1. ScZn2NaS4 (P-3m1, trigonal): r²SCAN mean atomic volume 19.9 Å^3/atom
2. Ni3Pt5Al8 (Pm-3m): GGA-PBE total magnetic moment per atom 0.00 μ_B/atom
3. CrB-type niobium monoboride, +1% strain along the [010] axis, no transverse cell relaxation: SevenNet-0 (machine-learned potential) strain energy E_s 1.246 meV per atom, stress along the uniaxial loading direction (positive for tension) 3.430 GPa
4. RbCl3 (Pnma): r²SCAN+rVV10 pressure derivative of the average refractive index (dn/dP) 45.29 10⁻³ per GPa, max. stress optical coefficient (SOC) 125.2 per TPa, maximum M_2 (longitudinal acoustic mode) 94.89 10⁻¹⁵ s³/kg, maximum n⁷p²/(ρv) for Brillouin scattering 1460.6 10⁻⁹ m² s/kg
5. ThSiTe (I4/mmm): r²SCAN+rVV10 calculated density 8.08 g cm⁻³, E_compound − E_competing phases 30 meV per atom, atomization energy per atom 5.58 eV per atom, Fermi-level density of states 0.20 per eV per atom; vs observed: ThSiTe (tetragonal, P4/nmm): density = 7.97 g/cm³ (powder, directly measured)
6. ScAgP2S6 (P-31c), sheet, 1 layer: PBE+D3(BJ) cleavage energy 0.33 J m-2
7. Y2CrO6 (Ccce): HSE calculated smallest direct band-gap energy E_g,dir 2.75 eV
8. Cd2Na6S5 (Imm2, orthorhombic): GW (G₀W₀@r²SCAN) calculated energy band gap 3.68 eV
9. Ga3Ti (P4/mmm, tetragonal): r²SCAN mean atomic volume 16.7 Å^3/atom; vs observed: Ga3Ti (I4/mmm): volume = 15.75 Å³/atom (diffraction)
10. PbLa3O (Pm-3m, cubic): r²SCAN+rVV10 mean atomic volume 25.8 Å^3/atom
11. Bi2SrS4 (Pnma, orthorhombic): r²SCAN+rVV10 calculated density 5.85 g cm⁻³, E_compound − E_competing phases 1 meV per atom, atomization energy per atom 3.81 eV per atom
12. C7Cl5F3 (Cm, monoclinic): r²SCAN+rVV10 calculated density 2.08 g cm⁻³, E_compound − E_competing phases 117 meV per atom, atomization energy per atom 4.74 eV per atom
13. rock-salt scandium arsenide (Fm-3m, cubic), +2% biaxial strain parallel to (001): PW91 near-Fermi-level density of states (DOS, window half-width ≈ 0.2 eV) 0.135 states/eV per atom
14. Ti2ZrHfO8 (P2, monoclinic), Va(Ti)^0 defect (site 2 of 2), calculated in a cell of 24 atoms: GGA-PBEsol (remark: doubtful) calculated largest spacing between adjacent energy levels near the Fermi level 2.797 eV
15. cubic boron arsenide (F-43m, cubic), +3% biaxial (001) strain at constant perpendicular cell length: GW (G₀W₀@PBE) calculated minimum direct band gap 3.701 eV; vs observed: unstrained BAs (F-43m): smallest direct gap = 4.12 eV (298 K, ellipsometry)
16. WVRbBr6 (P3m1, trigonal): r²SCAN maximum local moment m_max 2.38 μ_B, saturation magnetization 0.00 T
17. copper mercury iodide (Cu2HgI4) (I-4, tetragonal): r²SCAN with spin-orbit coupling proportion of conduction band edge spin polarization along one axis, r2SCAN meta-GGA 50 %, r2SCAN overall share of conduction-band-edge spins along a single axis 50 %, valence-band-edge valley splitting calculated with r²SCAN 0.000 meV
18. NdIrGe3 (I4mm), interstitial H: r²SCAN (remark: 4f moments left out) binding energy E_b of one inserted H atom -0.67 eV, ΔV on adding one H atom 3.7 Å³, change in total magnetic moment of the cell on adding one H atom 0.00 μ_B
19. HfSiC2 (R3m, rhombohedral), -1.2% biaxial strain parallel to (0001): MACE-MPA-0 (machine-learned potential) mean atomic volume 13.2 Å^3/atom
20. VTi2KO6 (C2/m, monoclinic): r²SCAN+rVV10 calculated density 3.59 g cm⁻³, E_compound − E_competing phases 12 meV per atom, atomization energy per atom 6.31 eV per atom
21. zinc-blende BeSe (F-43m), -2.25% biaxial strain in the (001) plane, other dimensions held: GGA-PBE calculated energy band gap 2.40 eV; vs observed: unstrained BeSe (F-43m): band gap = 4.2 eV
22. 1T-platinum diselenide (P-3m1, trigonal), at a (0001) biaxial strain of +2.4%: PBE+D3(BJ) cell length a 3.862 Å, c 4.675 Å; vs observed: unstrained PtSe2 (Cd(OH)2 type, P-3m1): a = 3.728, c = 5.081 Å (293 K, X-ray powder diffraction)
23. sphalerite-type cadmium telluride, +1.2% biaxial strain parallel to (001): GGA-PBE hole effective mass (harmonic mean over directions) 0.122 m₀, strain energy E_s 1.175 meV per atom, avg. in-plane stress (+ = tension) 0.425 GPa; vs observed: unstrained CdTe (F-43m): hole mass = 0.63 m_e
24. Ag2KSbS4 (I-42m, tetragonal): r²SCAN+rVV10, averaged at 300 K average hole effective mass 0.59 m₀